{"formula": "SrCaGe (Pnma, 12 atoms per cell, diffraction)", "source": "lab-measured", "volume of the unit cell [Å³]": 369}
{"formula": "CsSO3 (P63mc, 20 atoms per cell, diffraction)", "source": "lab-measured", "volume of the unit cell [Å³]": 404}
{"formula": "CaO (Fm-3m, Z = 4, diffraction)", "source": "lab-measured", "volume of the unit cell [Å³]": 111}
{"formula": "CsGeSe3 (Pna21, Z = 16, 293 K, diffraction)", "source": "lab-measured", "volume of the unit cell [Å³]": 2720}